{"compound": "MnCr2O8", "space_group": "P-3", "system": "at 300 K", "method": "r2SCAN+U+rVV10", "lattice thermal conductivity κ_L in the a direction [W/m·K]": 7.2, "phonon thermal conductivity along b [W/m·K]": 7.2, "lattice thermal conductivity κ_l in the c direction [W/m·K]": 1.9}
{"compound": "YAu2In3", "space_group": "Pmc2_1, no. 26", "method": "r2SCAN", "reflectivity for light of wavelength 450 nm [%]": 67, "reflectivity for light of wavelength 550 nm [%]": 68, "reflectivity for light of wavelength 633 nm [%]": 68, "reflectivity for light of wavelength 650 nm [%]": 68}
{"compound": "KLiSeO4", "space_group": "I-4m2, no. 119", "method": "HSE06", "remark": "doubtful: it includes the strain energy of another functional's geometry", "energy relative to the ordered F-43m structure [meV/atom]": 810.4}
{"compound": "C14H32N2O8P2", "space_group": "P-1, no. 2", "method": "r2SCAN+rVV10", "shear modulus [GPa]": 5.9, "Young's modulus E [GPa]": 15.3, "transverse contraction ratio": 0.28, "D_calc [g/cc]": 1.38, "bulk modulus of elasticity [GPa]": 11.3, "universal anisotropy index A^U": 1.0}
{"compound": "C12H15N5O5", "space_group": "P-1, no. 2", "method": "r2SCAN+rVV10 shifted to the HSE06 gap", "index of refraction at 589 nm along a principal axis tilted 37° from a": 1.52, "refractive index (589 nm, 27° from c)": 2.01, "refractive index n at 21° from [010] (λ = 589 nm)": 2.15}
{"compound": "Cs3PaCl7", "space_group": "Cm", "method": "r2SCAN+rVV10", "absolute value of the spin moment μ_S at the Pa site (SOC included) [μB]": 0.85, "total m_s (with SOC) [μB per formula unit]": 0.93}
{"compound": "GaAl3As2Sb2", "space_group": "P-4m2, no. 115", "method": "HSE12", "calculated largest spacing between adjacent energy levels near the Fermi level [eV]": 1.793, "calculated HOMO-LUMO gap [eV]": 1.793}
{"compound": "NpHAt2", "space_group": "R3m", "method": "r2SCAN+rVV10", "electric field gradient V_zz at H [×10²¹ V/m²]": -0.36, "(V_xx − V_yy)/V_zz at the H site": 0.05, "abs(C_Q) for H [MHz]": 0.025, "maximum hydrogen nuclear quadrupole resonance (NQR) frequency [MHz]": 0.019}
{"compound": "K2Tl2Se2S", "space_group": "C2/m, no. 12", "method": "r2SCAN+rVV10", "conduction-band effective mass 6° off the bc-plane normal [m₀]": 0.11, "electron effective mass m_e* along the b direction [m₀]": 0.27, "effective mass m_n* for electrons 6° away from the c axis [m₀]": 2.0}
{"compound": "NiSc5N4", "space_group": "P6_3/mmc, no. 194", "method": "r2SCAN", "E_form [eV/atom]": -1.74}
{"compound": "Er2Rh3Si(0001) surface", "space_group": "R-3m, no. 166", "system": "Er termination above 3 Rh", "method": "r2SCAN", "work function φ [eV]": 2.55}
{"compound": "Mg2HgZn3Te6", "space_group": "P3m1, no. 156", "method": "TASK", "hole eff. mass (directional harmonic avg.) [m₀]": 0.352}
{"compound": "MgAlO(PO4)", "space_group": "P2_1/c, no. 14", "method": "r2SCAN", "dimensionless Fröhlich coupling strength for electrons": 2.10, "conduction-band polaron binding energy [meV]": 177, "polaron-renormalized electron effective mass [m₀]": 0.73, "effective LO phonon energy ħω_LO [meV]": 82}
{"compound": "Sc2TaNbO8", "space_group": "C2, no. 5", "system": "V(O)[0] (site 2 of 4), relative to the pure elements, supercell of 24 atoms", "method": "r2SCAN+D3(BJ)-ATM", "formation energy E_f [eV]": 6.06}
{"compound": "ZrTi2NiPd3As4", "space_group": "Pm, no. 6", "method": "r2SCAN", "worst-axis resistivity scaling figure of merit ρ_0 × λ [×10⁻¹⁶ Ω m²]": 157}
{"compound": "Y2InSn", "space_group": "Amm2", "method": "r2SCAN", "DOS at E_F with SOC [per eV per atom]": 0.68}
{"compound": "TaOs2In", "space_group": "Fm-3m, no. 225", "method": "HSE06", "lowest optical phonon frequency at Γ (imaginary shown as negative) [cm⁻¹]": 139.9}
{"compound": "Ca2RhO3", "space_group": "Immm", "method": "r2SCAN", "position of the reflectivity dip [nm]": 600, "dip reflectance [%]": 11}
{"compound": "Zr2N2Se", "space_group": "P63/mmc", "system": "P substituting for N, 1 in 16", "method": "PET-OMat-S (machine-learned potential)", "substitution energy E_sub [eV]": 3.79}
{"compound": "Al5N4P", "space_group": "Imm2", "method": "r2SCAN", "lowest optical phonon frequency at Γ (imaginary shown as negative) [cm⁻¹]": 159.0}
{"compound": "K2NaNbOF5", "space_group": "I4mm, no. 107", "method": "r2SCAN", "E_above_hull [meV/atom]": 30, "cohesive energy (E_coh) [eV/atom]": 4.72, "D_calc [g/cc]": 3.30}
{"compound": "LaOBr", "space_group": "P4/nmm, no. 129", "method": "r2SCAN0", "calculated smallest valence-to-conduction band separation at the same k-point [eV]": 6.38, "measured": "band gap = 5.35 eV (powder, diffuse reflectance)"}
{"compound": "Sr2Pd4ZnSb3", "space_group": "P-4m2, no. 115", "method": "r2SCAN", "DOS at E_F with SOC [per eV per atom]": 0.40}
{"compound": "Ca6GaN5", "space_group": "P6_3/mcm, no. 193", "system": "V(Ca)[0], at the Ca-rich extreme", "method": "r2SCAN", "formation energy before geometry optimization [eV]": 6.23, "Δμ_tot [μB]": 2}
{"compound": "V2CrRu3", "space_group": "Cmmm, no. 65", "method": "r2SCAN", "g(E_F) [per eV per atom]": 0.83}
{"compound": "Rb3NaBe2F8", "space_group": "P-3m1, no. 164", "method": "r2SCAN", "electron effective mass m_n* (density of states) [m₀]": 0.53, "N_C (300 K) [cm⁻³]": 9.5e+18, "energy separation to the next conduction band [eV]": 2.32, "hole eff. mass [m₀]": 15, "hole DOS effective mass [m₀]": 17, "N_v at room temperature [cm⁻³]": 1.8e+21}
{"compound": "HfS2 on PtSeS", "method": "r2SCAN+rVV10", "areal binding energy [meV Å⁻²]": 14.3, "interfacial distance [Å]": 3.29, "interface dipole energy [eV]": -0.0150}
{"compound": "IrSbSe", "space_group": "Pca2_1, no. 29", "method": "r2SCAN+SOC", "remark": "The undoped crystal's own electrons and holes change the coefficient by 10 μV/K or more up to 10¹⁸ per cm³ at 900 K, and the second set's often at heavier doping and lower temperature too. Those values hang on the gap, and on giving electrons and holes the same relaxation time. r2SCAN usually makes a gap too narrow. HSE06 gives these bands a gap of 1.55 eV", "undoped Seebeck coefficient α at 600 K (scattering rate ∝ DOS) [μV K⁻¹]": -827, "undoped Seebeck coefficient α at 900 K (scattering rate ∝ DOS) [μV K⁻¹]": -571}
{"compound": "KLiPdF5", "space_group": "C2/c, no. 15", "method": "r2SCAN shifted to the HSE06 gap", "long-wavelength limit of the optical refractive index n_∞": 1.83, "high-frequency relative permittivity": 3.36, "refractive index at 589 nm": 2.10, "Δn (long-wavelength limit)": 0.737, "Δn at 589 nm": 1.291, "direct absorption onset at α = 1 μm⁻¹ [eV]": 2.64}
{"compound": "Ti4CoRu5Ir2Al4", "space_group": "I4mm, no. 107", "system": "distant dopant pair", "method": "r2SCAN", "DOS near E_F (about ±0.4 eV) [states/eV per atom]": 0.245, "defect pairing energy (negative when pairing is favourable) [eV]": 0.208}
{"compound": "C15H12BrN3O", "space_group": "P-1, no. 2", "method": "r2SCAN+rVV10", "E_above_hull [meV/atom]": 286, "cohesive energy (E_coh) [eV/atom]": 5.09, "D_calc [g/cc]": 1.76}
{"compound": "Rh3Ir2Zn", "space_group": "P4/mmm", "method": "r2SCAN", "imaginary part of the interband dielectric function at 3 eV": 16, "imaginary part of the interband dielectric function at 5 eV": 5.5}